According to r²SCAN, Ba3CaO4 (space group Amm2) has a V/N of 20.1 Å³/atom.
At the r²SCAN level, a chemically disordered alloy of Ga1.9Al0.1Se3 (space group Cc) shows a V/N of 25.2 Å³/atom.
At the r2SCAN+U level, Sm4Mo4O11 (space group Pbam) shows a V/N of 13.4 Å³/atom. As measured, it has a volume of 13.16 Å³/atom (293 K, diffraction).
According to GGA-PBEsol, Al4P2AsSb (space group R3m) has a V/N of 23.1 Å³/atom.